DFT results

K3TlNp2Te6 (C2/m)
functional: HSE06
calculated band gap: 0.00 eV

CmSb5O12 (R-3m)
functional: HSE06
calculated band gap: 4.65 eV

Ag3AsO4 (R3c)
functional: HSE06
calculated band gap: 1.45 eV
expt.: Ag3AsO4 (P-43n): band gap = 1.55 eV (powder, diffuse reflectance)

GaN2Sc (R-3m)
functional: DD-RSH-CAM
calculated band gap: 2.80 eV

AsHfRh, (10-10) film, slab thickness of about 11 Å, indexed in the ordered cell, Hf atoms nearest the surface replaced with Cr
functional: PBEsol+DMFT
calculated band gap: 0.00 eV

CdNa2OTe (P4/mmm)
functional: HSE06
calculated band gap: 0.53 eV

O2Ti (I-42d)
functional: r²SCANh
calculated band gap: 4.90 eV
expt.: O2Ti (phase not stated): band gap = 3.0 eV (bulk)

La2O2Te (I4/mmm)
functional: HSE06
calculated band gap: 2.82 eV

S3ScTb (Pnma)
functional: HSE06
remark: 4f levels left out
calculated band gap: 2.75 eV

Mg2O4Si (Fddd)
functional: r2SCAN
calculated band gap: 4.97 eV
expt.: Mg2O4Si (forsterite, Pnma): band gap = 8.7 eV (300 K, normal-incidence specular reflectance)

MgO3Zr (R-3)
functional: evGW0
calculated band gap: 7.34 eV

HgMgSeTe (Cm), lattice parameters set to MnHgSeTe values
functional: HISS
calculated band gap: 0.90 eV

Br5Cs2STa (I4mm)
functional: HSE06
calculated band gap: 2.90 eV

Cd2MgTe4Zn (Cm), -3% equibiaxial strain in (010)
functional: GW (G₀W₀@r²SCAN)
calculated band gap: 2.15 eV

α-Al2S3
functional: HSEsol
calculated band gap: 3.83 eV
expt.: band gap = 4.1 eV

Cu2HgSiSeS3 (Cm)
functional: HSE06
calculated band gap: 1.39 eV

Co2SbBr8 (C2/m)
functional: HSE06
calculated band gap: 0.51 eV

Eu2O6PrTa (P2_1/c)
functional: HSE06
remark: 4f levels left out
calculated band gap: 2.24 eV

KPb4B3N6 (Im-3m)
functional: r2SCAN
calculated band gap: 0.00 eV

O40SnSr15W8 (P1)
functional: r2SCAN
calculated band gap: 2.59 eV

InMg11S8Se4 (P1)
functional: r²SCANh
calculated band gap: 1.63 eV

Cs2NaInCl6 (Fm-3m)
functional: B1WC
calculated band gap: 4.55 eV
expt.: optical gap = 4.9 eV (powder, UV-vis absorption)

BiN9 (P-1)
functional: HSE06
calculated band gap: 2.99 eV

Be3F4H4Mg (C2)
functional: PBEsol
calculated band gap: 5.61 eV

AlRu2Si (Fm-3m)
functional: mTASK
calculated band gap: 0.00 eV

CaRuAl2 (P4/mmm)
functional: r2SCAN
calculated band gap: 0.00 eV

Al16As31Ga16Sb (Fmm2)
functional: r²SCANh
calculated band gap: 1.88 eV

AuGaSe2 (P4_2/m)
functional: DD-PBE0
calculated band gap: 3.38 eV

CeNaO6Ti2 (R32)
functional: r²SCAN+U
calculated band gap: 0.76 eV

C2La2O (C2/c), (010) facet, 8.6-Å-thick slab
functional: r2SCAN
remark: doubtful: so small a gap may close between the k-points
calculated band gap: 0.07 eV

Co4GePtRu2Si4 (I4mm)
functional: PBEsol+DMFT
calculated band gap: 0.00 eV

Br4KPdRb (Pmmm)
functional: HSE06
calculated band gap: 2.64 eV